Calculated properties

When BeZrN2 [Pnma, no. 62] is calculated with DFT-HSE06, the computed least direct gap is 3.04 eV.

When Y4Cu3AuO12 [Pm, no. 6] is calculated with DFT-r2SCAN, the density is 6.27 g/cm³, the energy above competing phases is 18 meV/atom and the cohesive energy is 5.53 eV/atom.

We ran DFT-PBEsol on TiTaRuAl [P4mm] and found that its lowest optical phonon at the zone centre (negative if imaginary) is 126.5 cm⁻¹.

When alpha-tin [Fd-3m, no. 227] (biaxial ε_∥ = -1.2%, (111) plane) is calculated with DFT-PBEsol, the volume is 34.4 Å³ per atom. Measurements on unstrained Sn (Fd-3m) find a volume of 34.19 Å³/atom (diffraction).

We ran r2SCAN+rVV10, with polar phonons by Feynman's polaron on Li2CdTeI2 [Imm2] and found that its mass of the electrons' large polaron is 0.367 mₑ and its mass of the holes' large polaron is 1.440 mₑ.

We ran DFT-PBE on Fe3Ga [Pm-3n, no. 223] and found that its largest atomic moment is 2.30 μB, its magnetisation is 1.60 T, its size of the spin polarisation at Fermi level is 10 % and its lead of parallel spins over the best other order is 128 meV per magnetic atom. Experiment gives Fe3Ga (Fm-3m) an ordered moment of 2.18 μB (for Fe, 298 K, site D).

When a 2D sheet of Bi2Sb2Se3Te3 [C2/m, no. 12] (1 monolayer) is calculated with PBE+D3, the cleavage energy is 0.43 J/m².

When ordered Ga0.5Al0.5N [R3m, no. 160] (biaxial ε_∥ = -0.8%, (0001) plane) is calculated with DFT-PBEsol, the strain normal to the (0001) plane is 0.334 %.

When BaAlGeH [P3m1, no. 156] (-1.6% uniaxial strain parallel to [0001]) is calculated with SevenNet-0 (machine-learned potential), the energy relative to the unstrained cell is 0.591 meV/atom and the uniaxial stress, positive in tension is -0.542 GPa.

When Ag2SrSiTe4 [I222] is calculated with DFT-r2SCAN, the density is 5.64 g/cm³ and the cohesive energy is 3.23 eV/atom.

We ran DFT-HSE06 on RbK5S3 [I-4m2, no. 119] and found that its computed least direct gap is 3.32 eV.

We ran DFT-r2SCAN on ordered Zr0.5Ti0.5Fe2 [P-3m1, no. 164] and found that its largest atomic moment is 2.59 μB, its magnetisation is 0.97 T and its size of the spin polarisation at Fermi level is 2 %.

When AlBAs2 [P-4m2, no. 115] is calculated with PBEsol+SOC, the computed band gap is 0.45 eV.

When RbAlAs2 [P42/mnm, no. 136] is calculated with r2SCAN+rVV10, the formation energy is -0.60 eV per atom.

We ran HSE06@PBE on CaSiO3 (calcium metasilicate) [R-3c, no. 167] (using the CaCO3 cell parameters) and found that its computed band gap is 5.52 eV.

When BPSe4 [I-4] is calculated with DFT (LDA), the elastic Debye temperature is 255.2 K.

When Sc2AgBe [Fm-3m, no. 225] is calculated with a learned potential, harmonic, on a structure that the potential relaxed and DFT didn't, the lowest optical phonon at Γ (negative if imaginary) by a learned potential is 118 cm⁻¹, the highest phonon at Γ without the LO shift by a learned potential is 311 cm⁻¹, the lowest phonon among the waves that double the cell (negative if imaginary) by a learned potential is 9 cm⁻¹, the most imaginary phonon (negative, or 0 if there is none) by a learned potential is 0 cm⁻¹, the top of the phonon spectrum by a learned potential is 346 cm⁻¹ and the mean phonon frequency by a learned potential is 191 cm⁻¹.

We ran SevenNet-l3i5 (machine-learned potential) on hcp magnesium metal [P63/mmc, no. 194] (biaxial ε_∥ = +1.5%, (0001) plane) and found that its energy relative to the unstrained cell is 1.486 meV/atom and its mean in-plane stress, positive in tension is 0.694 GPa.

When CdAu2F8 [I4/m, no. 87] is calculated with DFT-r2SCAN, the density is 6.66 g/cm³, the energy above competing phases is 78 meV/atom and the cohesive energy is 2.86 eV/atom.

When interstitial hydrogen in Ag2InAlTe4 [I-4, no. 82] is calculated with the study of a defect (r2SCAN, against HSE06's band edges), the defect's formation energy in mid-gap, under the growth that favours it is 1.77 eV and the formation energy of interstitial H⁺ at the valence-band top is 1.04 eV.

When NaInSe2 [C2/m, no. 12] is calculated with DFT-PBEsol, the shear modulus (Hill average) is 25.18 GPa, the Young's modulus (Hill average) is 62.97 GPa, the highest zone-centre vibration of the computed cell is 201.2 cm⁻¹, the Poisson's ratio (Hill average) is 0.250, the longitudinal speed of sound in a polycrystal is 3.829 km/s and the transverse speed of sound in a polycrystal is 2.210 km/s.

When MgZn2O3 [I4/mmm] is calculated with rigid-ion Morse (force field), the volume is 9.2 Å³ per atom.

When a neutral vacancy on the cadmium sublattice in Li2CdSiS4 [I-42m, no. 121] (μ_Cd at the Cd-rich limit) is calculated with r2SCAN+rVV10, the formation energy is 4.01 eV.

When LiZnGe [P63mc, no. 186] is calculated with MACE-MPA-0 (machine-learned potential) (remark: without LO-TO splitting), the highest zone-center phonon frequency is 275 cm⁻¹.

When CuGaCl4 [P-42c] is calculated with r2SCAN+rVV10, the static dielectric constant is 5.0.

We ran DFT-r2SCAN on MnAuSb [F-43m] and found that its formation energy is -0.20 eV per atom.

When KTaSe3 [Pm-3m, no. 221] is calculated with r2SCAN+rVV10, the bulk modulus is 75 GPa.

We ran DFT-PBEsol on a (111)-oriented surface of NiSi2 (nickel disilicide) [Fm-3m, no. 225] (film 18.9 angstroms in thickness) and found that its density of states within about 0.2 eV of the Fermi level is 0.321 states/eV per atom.

We ran SevenNet-l3i5 (machine-learned potential) on CuZnO2 [P-4m2, no. 115] and found that its shear modulus (Hill average) is 13.98 GPa, its Young's modulus (Hill average) is 40.38 GPa, its elastic constant C11 is 159.7 GPa, its elastic constant C12 is 97.26 GPa, its elastic constant C13 is 115.8 GPa and its elastic constant C33 is 122.1 GPa.

When ordered Ge0.5Si0.5O2 [I-4, no. 82] is calculated with LAK, the formation energy is -2.40 eV per atom.

When rock-salt strontium sulphide is calculated with PW91, the mean electron effective mass is 0.41 electron masses.

We ran DFT (LDA) on bcc barium metal ([111] axis strained by +2.4%, remaining dimensions unchanged) and found that its density of states within about 0.2 eV of the Fermi level is 1.236 states/eV per atom, its mean Fermi velocity is 3.823 10⁵ m/s, its Drude plasma energy (mean over directions) is 3.414 eV, its Drude plasma energy (in the basal plane) is 3.401 eV, its Drude plasma energy (along c) is 3.439 eV and its resistivity times mean free path, ρλ (mean over directions) is 21.83 10⁻¹⁶ Ω m².